Computed values

r2SCAN predicts that rhombohedral La₂CeO₅ (space group #166) has a bulk modulus B0 of 140 GPa.
PET-MAD-S 1.6 (machine-learned potential) predicts that wurtzite BN has a bulk modulus B0 of 364 GPa. Experimentally, it has a bulk modulus of 375 GPa (synchrotron powder diffraction in a diamond anvil cell to 66 GPa).
r2SCAN predicts that orthorhombic WNiBe (space group #62) has a bulk modulus B0 of 256 GPa.
r2SCAN predicts that LiTc (space group P-6m2) has a bulk modulus B0 of 125 GPa.
PBE predicts that cubic Mo (space group #229) (under 5 GPa) has a bulk modulus B0 of 282 GPa. In the lab, Mo (Im-3m) at ambient pressure shows a bulk modulus of 272 GPa.
PET-OMAD-S (machine-learned potential) predicts that face-centered cubic Pd (under 4 GPa) has a bulk modulus B0 of 219 GPa. As measured, Pd (fcc, Fm-3m) at ambient pressure has a bulk modulus of 180.8 GPa.
r2SCAN+rVV10 gives orthorhombic Na₂GeSe₃ (space group #36) a bulk modulus B0 of 26 GPa.
PBEsol predicts that rhombohedral MgGeN₂ (space group #166) has a bulk modulus B0 of 199 GPa.
PET-OMAD-S (machine-learned potential) gives NiRu2Ga3 (space group P-3m1) a bulk modulus B0 of 196 GPa.
r2SCAN predicts that tetragonal TiVCN (space group #123) has a bulk modulus B0 of 284 GPa.
PET-OMAD-S (machine-learned potential) predicts that WC-type NbN has a bulk modulus B0 of 296 GPa. Experiment gives NbN (hexagonal epsilon-NbN, P63/mmc) a bulk modulus of 373.3 GPa (ceramic, 300 K, ultrasonic interferometry).
r2SCAN gives trigonal InAlPAs (space group #156) a bulk modulus B0 of 72 GPa.
PBEsol predicts that GaBP2 (space group R3m) (+4.5% uniaxial strain along [11-20]) has a bulk modulus B0 of 99 GPa.
PBE gives tetragonal ScTiAl₄Si₂ (space group #115) (spin-paired calculation) a bulk modulus B0 of 103 GPa.
PBEsol predicts that rock-salt NaBr (space group Fm-3m) has a bulk modulus B0 of 22 GPa. Measurements on it find a bulk modulus of 19.9 GPa (NaCl structure, 298 K, adiabatic).
PBEsol gives cubic Mo₃Ti (space group #223) a bulk modulus B0 of 231 GPa.
r2SCAN+rVV10 predicts that AgTlPo (space group Pnma) has a bulk modulus B0 of 41 GPa.
r2SCAN+D3(BJ) predicts that InAlTe2 (space group P-6m2) has a bulk modulus B0 of 23 GPa.
PBE predicts that YGaN2 (space group P-4m2) has a bulk modulus B0 of 126 GPa.
r2SCAN+rVV10 gives monoclinic P₈Cl (space group #12) a bulk modulus B0 of 30 GPa.
PET-OMat-S (machine-learned potential) gives tetragonal CdZn₂S₂Se (space group #119) a bulk modulus B0 of 58 GPa.
PBEsol gives BaHg (space group Pm-3m) a bulk modulus B0 of 29 GPa.
PBEsol predicts that trigonal SrGaSnH (space group #156) (biaxial ε∥ = -0.8%, (0001) plane) has a bulk modulus B0 of 47 GPa.
r2SCAN gives MgAl₂Se₄ spinel a bulk modulus B0 of 70 GPa.